Formula & Space group & Theory & Result & observed \\
\hline
Mn2Ni3Rh3 & Pmmm & r²SCAN & shear modulus 94.5 GPa; E 244 GPa; Poisson coefficient 0.29; crystal density 9.82 g/cc; modulus of hydrostatic compression 195 GPa; universal anisotropy index A^U 0.94 & - \\
Hf4CN & I4_1md & r²SCAN+rVV10 & shear modulus 107 GPa; E 271 GPa & - \\
C4H7N5O & P-1 & r²SCAN+rVV10 & shear modulus 9.8 GPa; E 25.4 GPa; Poisson coefficient 0.29; crystal density 1.65 g/cc; modulus of hydrostatic compression 17.6 GPa; universal anisotropy index A^U 6.6 & - \\
Nb6VSn & Pm-3 & r²SCAN & shear modulus 81.3 GPa; E 211 GPa; Poisson coefficient 0.29; crystal density 8.41 g/cc; modulus of hydrostatic compression 171 GPa; universal anisotropy index A^U 0.18 & - \\
Sn4Os3O14 & Pnnm & r²SCAN & shear modulus 104 GPa; E 271 GPa & - \\
Zr2Se3 & C2/m & r²SCAN+rVV10 & shear modulus 44 GPa; E 110 GPa & - \\
LiNiPO4 & Cmcm & r²SCAN+U & shear modulus 72.0 GPa; E 183 GPa; Poisson coefficient 0.27; crystal density 3.99 g/cc; modulus of hydrostatic compression 134 GPa; universal anisotropy index A^U 0.18 & LiNiPO4 (Pnma): bulk modulus = 94 GPa (powder, synchrotron XRD in a diamond anvil cell to 39.7 GPa) \\
YZr3Zn4 & R-3m & r²SCAN & shear modulus 42.7 GPa; E 112 GPa; Poisson coefficient 0.31; crystal density 6.72 g/cc; modulus of hydrostatic compression 98.1 GPa; universal anisotropy index A^U 1.6 & - \\